crystal; symmetry; system; method; remark; result; expt.
Mn3 Ru1; I4/mmm; -; DFT (r2SCAN); -; bulk modulus B 132 GPa; -
Al1 P1 S1 Zn1; R3m; -; DFT-PBE; -; E_f -0.74 eV/atom; -
Ir4 Li1 Re1 Zn2; P-6m2; no spin; DFT (r2SCAN); -; volume 13.9 A^3/atom; -
zinc-blende ZnS; F-43m; -; hybrid DFT (HSE06); -; calculated min. direct gap 3.37 eV; band gap 3.68 eV (cubic, 298 K)
O3 Pb1 V1; Pnma; -; r2SCAN+U; -; "largest altermagnetic band splitting 0.05 eV; average AM spin splitting 0.008 eV; energy of the lowest non-altermagnetic order relative to the lowest altermagnetic order 10.8 meV per magnetic atom"; -
Ag1 Li1 O2; C2/m; -; r2SCAN+rVV10; -; "G 39 GPa; modulus of elasticity 101 GPa"; -
TlNi2S3; P-3m1; -; hybrid DFT (HSE06); -; calculated energy band gap 0.78 eV; -
Ag3 Cs1 O2; P-3m1; -; hybrid DFT (HSE06); -; calculated energy band gap 2.57 eV; -
Ba2 Fe1 Nd1 O5; P2₁/c; -; r2SCAN+U; 4f moments left out; magnetic moment 0.00 μ_B/atom; -
Cl2 Yb1; P4₂/mnm; -; DFT (r2SCAN); -; volume 28.4 A^3/atom; Cl2 Yb1 (Pbca): volume 25.61 Å³/atom (diffraction)
BaMg2P2; P-3m1; -; DFT-PBEsol; -; "mass density 3.361 g/cm³; mean nearest-neighbor separation 2.745 Å; lattice parameter along the a axis 4.342 Å; c lattice constant 7.501 Å; avg. NN distance at the P site (4 neighbors) 2.624 Å"; a = 4.367 Å (powder, Guinier X-ray diffraction)
cubic LaH₂; -; -; r2SCAN+rVV10; -; "mass density 5.20 g/cm³; energy above the convex hull of competing phases -16 meV atom⁻¹; cohesive energy 3.72 eV/atom; density of states at the Fermi energy 0.30 per eV per atom"; density 5.14 g/cm³ (fcc)